SiO2 (P213, Z = 8, diffraction) by measurement -> unit cell volume 367.1 Å³, or 15.29 Å³ per atom
Hf2GaSb3 (P-4m2, 6 atoms per cell, X-ray powder diffraction) by measurement -> unit cell volume 131.1 Å³, or 21.85 Å³ per atom
NaZr2PdF11 (C2/m, 30 atoms per cell, diffraction) by measurement -> unit cell volume 444.5 Å³, or 14.82 Å³ per atom
BaMnF6 (BaGeF6 type, R-3m, hexagonal axes, 24 atoms per cell, X-ray powder diffraction) by measurement -> unit cell volume 331.7 Å³, or 13.82 Å³ per atom